Benchmark for SrRu2O6 (P-31m)

Band gap
- calculated, DFT (LDA): 0.00 eV
- calculated, mBJ: 0.00 eV
- calculated, MGGAC: 0.00 eV
- calculated, rev-vdW-DF2: 0.00 eV
- calculated, DFT-PBEsol: 0.00 eV
- calculated, GW (G₀W₀@r²SCAN): 1.61 eV
- calculated, rVV10: 0.00 eV
- calculated, vdW-DF-cx: 0.00 eV
- calculated, DFT-HSE06: 2.35 eV
- calculated, r²SCAN+SOC: 0.00 eV
- calculated, DFT-r2SCAN: 1.07 eV
- calculated, PBEsol+U: 0.00 eV
- calculated, DFT-PBE: 0.41 eV
- calculated, LAK: 0.00 eV
- lab: 0.4 eV (single crystal, 10 K, Ru L3 RIXS)

Lattice constant a
- calculated, DFT-r2SCAN: 5.258 Å
- lab: 5.206 Å (295 K, powder diffraction)

Highest zone-center phonon (calculated without LO-TO splitting)
- calculated, PET-OMAD-S (machine-learned potential): 720.1 cm⁻¹
- calculated, DFT-r2SCAN: 668.3 cm⁻¹
- calculated, vdW-DF3-opt2: 647.9 cm⁻¹
- calculated, PET-MAD-S 1.6 (machine-learned potential): 648.6 cm⁻¹
- calculated, optB88-vdW: 639.4 cm⁻¹
- calculated, DFT (LDA): 671.6 cm⁻¹
- calculated, PET-MAD-S 1.6+D3(BJ) (machine-learned potential): 659.9 cm⁻¹
- calculated, rev-vdW-DF2: 644.9 cm⁻¹
- calculated, rVV10: 631.1 cm⁻¹
- calculated, GAM: 616.3 cm⁻¹
- calculated, SevenNet-l3i5 (machine-learned potential): 579.4 cm⁻¹
- calculated, DFT-PBEsol: 652.2 cm⁻¹
- calculated, PBEsol+U: 651 cm⁻¹
- lab: 632.5 cm⁻¹ (layered hexagonal, Ru honeycomb, powder, 300 K, polarized Raman)

Néel temperature
- calculated, r²SCAN linear response, Monte Carlo: 353 K
- lab: 560 K
- lab: 565 K (by neutron diffraction and magnetisation, on a powder)

Lattice constant c
- calculated, DFT-r2SCAN: 5.113 Å
- lab: 5.222 Å (7.5 K, neutron powder diffraction)